Calculated properties

Q: What does r²SCAN give for GaSc2N3 in Cmcm (+1.5% biaxial strain in the (100) plane)?
A: The unit-cell parameter a is 3.497 Å, the length of lattice vector b is 19.29 Å, the c is 4.570 Å, the ρ is 4.346 g/cc, the nearest-neighbor distance averaged over all atoms is 2.034 Å and the shortest Ga nearest-neighbour distance is 1.931 Å.

Q: What does HSE06 give for Ag2InSbSe4 in Aem2, orthorhombic?
A: The unit-cell parameter a is 8.289 Å, the length of lattice vector b is 8.348 Å, the c is 13.35 Å, the ρ is 5.523 g/cc, the nearest-neighbor distance averaged over all atoms is 2.605 Å and the Sb–neighbour distance averaged over the 4 closest atoms is 2.761 Å.

Task: estimate the r²SCAN result for Na2YScSe4 in P2/m.
Answer: unit-cell parameter a 6.983 Å, length of lattice vector b 4.032 Å, c 7.288 Å, ρ 4.233 g/cc, nearest-neighbor distance averaged over all atoms 2.827 Å and ∠(a, c) of the conventional cell 108.6 °

Q: What does r²SCAN give for cadmium at the molybdenum position (Cd_Mo) in Chevrel-phase Mo3Se4 (sublattice concentration 1/12)?
A: The unit-cell parameter a is 9.860 Å, the c is 11.24 Å and the ⟨dNN⟩ (dopant site, 9-fold coordination) is 2.879 Å.

Task: estimate the r²SCAN result for rocksalt baria in Fm-3m, cubic.
Answer: unit-cell parameter a 5.544 Å, ρ 5.976 g/cc, nearest-neighbor distance averaged over all atoms 2.772 Å and Ba–neighbour distance averaged over the 6 closest atoms 2.772 Å
In the lab, it shows a = 5.52 Å and a density of 5.992 g/cm³ (cubic, single crystal, 298 K).

Task: estimate the HSE06+D3 result for gadolinium monosilicide in Pnma, orthorhombic.
Answer: unit-cell parameter a 7.823 Å, length of lattice vector b 3.809 Å and c 5.670 Å
Measurements on GdSi (Pnma) find a = 7.973, b = 3.858, c = 5.753 Å (diffraction, on the paper's own axes).

Q: What does r²SCAN+rVV10 give for β-stannous sulfide in Cmcm, orthorhombic (under uniaxial strain of -0.8% in the [010] direction)?
A: The unit-cell parameter a is 4.070 Å, the length of lattice vector b is 11.47 Å, the c is 4.069 Å, the ρ is 5.272 g/cc, the nearest-neighbor distance averaged over all atoms is 2.572 Å and the shortest Sn nearest-neighbour distance is 2.572 Å.
In the lab, unstrained SnS (orthorhombic, Pnma) shows a density of 5.08 g/cm³.

Q: What does r²SCAN give for palladium at the platinum position (Pd_Pt) in Co7Pt in Fm-3m, cubic (sublattice concentration 1/4)?
A: The unit-cell parameter a is 7.175 Å, the ⟨dNN⟩ (dopant site, 12-fold coordination) is 2.535 Å and the ΔV_atom/V_atom is -0.247 %.

Task: estimate the r²SCAN result for yttrium at the barium position (Y_Ba) in Ba2Ti6O13 in C2/m, monoclinic (sublattice concentration 1/4).
Answer: unit-cell parameter a 14.72 Å, length of lattice vector b 3.943 Å, c 9.203 Å and ΔV_atom/V_atom -1.180 %

Task: estimate the HSE06 result for Rb2PoCl6 in I4/m, tetragonal.
Answer: unit-cell parameter a 7.429 Å, c 10.81 Å, ρ 3.300 g/cc, nearest-neighbor distance averaged over all atoms 2.791 Å and minimum nearest-neighbour distance 2.595 Å

Q: What does HSE06 give for SrZrTeO6 in P312 (at 3 GPa)?
A: The unit-cell parameter a is 5.374 Å, the c is 5.175 Å, the ρ is 5.163 g/cc, the nearest-neighbor distance averaged over all atoms is 2.002 Å, the shortest O nearest-neighbour distance is 1.914 Å and the distance from oxygen to the furthest atom in its first coordination sphere is 2.090 Å.

Task: estimate the r²SCAN result for GaBP2 in P3m1, trigonal (biaxially strained by +0.8% in the (11-20) plane).
Answer: unit-cell parameter a 3.527 Å, c 11.93 Å, ρ 3.701 g/cc, nearest-neighbor distance averaged over all atoms 2.109 Å, shortest Ga nearest-neighbour distance 2.253 Å and distance from gallium to the furthest atom in its first coordination sphere 2.366 Å

Task: estimate the HSE06 result for Pb substituting for Ge in chalcopyrite ZnGeP2 in I-42d (25% Pb).
Answer: unit-cell parameter a 5.543 Å, c 10.96 Å, ⟨dNN⟩ (dopant site, 4-fold coordination) 2.554 Å and ΔV_atom/V_atom 4.630 %

Task: estimate the r²SCAN result for Co substituting for Al (11-fold site) in Fe5Al8 in I-43m (1 in 16).
Answer: unit-cell parameter a 8.769 Å, ⟨dNN⟩ (dopant site, 11-fold coordination) 2.581 Å and ΔV_atom/V_atom -0.234 %

Task: estimate the r²SCAN result for wolframite-type InVO4 in P2/c (+0.75% biaxial strain in the (100) plane).
Answer: unit-cell parameter a 4.704 Å, length of lattice vector b 5.674 Å, c 4.979 Å, ρ 5.746 g/cc, nearest-neighbor distance averaged over all atoms 1.834 Å and shortest In nearest-neighbour distance 2.083 Å
In experiments on unstrained InVO4 (phase not stated), the density is 4.61 g/cm³ (crystalline phase).

Task: estimate the r²SCAN result for cadmium at the zirconium position (Cd_Zr) in zirconium(IV) oxide in Pca2_1, orthorhombic (12.5% Cd-doped).
Answer: unit-cell parameter a 5.283 Å, length of lattice vector b 5.115 Å, c 5.142 Å, ⟨dNN⟩ (dopant site, 7-fold coordination) 2.332 Å and ΔV_atom/V_atom 1.613 %

Task: estimate the r²SCAN result for germanium at the silicon position (Ge_Si) in Fe3C-type Pt3Si (sublattice concentration 1/8).
Answer: unit-cell parameter a 5.659 Å, length of lattice vector b 7.596 Å, c 5.554 Å, ⟨dNN⟩ (dopant site, 6-fold coordination) 2.495 Å and ΔV_atom/V_atom 0.558 %

Task: estimate the HSE06 result for PbSnTeSe in Pmm2.
Answer: unit-cell parameter a 4.413 Å, length of lattice vector b 6.281 Å, c 9.101 Å, ρ 7.011 g/cc, nearest-neighbor distance averaged over all atoms 3.004 Å and shortest Te nearest-neighbour distance 3.071 Å

Task: estimate the r²SCAN result for ScRh3B4 in P63/m.
Answer: unit-cell parameter a 7.689 Å and c 3.290 Å

Task: estimate the GGA-PBEsol result for Fe4Co4PtNi in Amm2, orthorhombic (under uniaxial strain of -3% in the [001] direction).
Answer: unit-cell parameter a 3.561 Å, length of lattice vector b 3.613 Å, c 17.33 Å, ρ 10.62 g/cc, nearest-neighbor distance averaged over all atoms 2.462 Å and shortest Fe nearest-neighbour distance 2.428 Å

Task: estimate the GGA-PBE result for NaAsS2 in P2_1/c, monoclinic.
Answer: unit-cell parameter a 5.982 Å, length of lattice vector b 11.737 Å, c 5.643 Å and β angle 88.99 °

Task: estimate the r²SCAN result for gallium at the tin position (Ga_Sn) in Cu2HgSnSSe3 in Cm, monoclinic (sublattice concentration 1/4).
Answer: unit-cell parameter a 8.119 Å, length of lattice vector b 8.141 Å, c 6.951 Å, ⟨dNN⟩ (dopant site, 4-fold coordination) 2.402 Å and ΔV_atom/V_atom -1.767 %

Q: What does r²SCAN give for Co3In2O8 in C2/m, monoclinic?
A: The unit-cell parameter a is 10.37 Å, the length of lattice vector b is 5.723 Å, the c is 4.834 Å, the ρ is 6.574 g/cc, the nearest-neighbor distance averaged over all atoms is 1.909 Å and the ∠(a, c) of the conventional cell is 109.8 °.

Task: estimate the rev-vdW-DF2 result for hexagonal close-packed lutecium.
Answer: unit-cell parameter a 3.465 Å and c 5.384 Å
In experiments on it, a = 3.5, c = 5.55 Å (hcp, 298 K).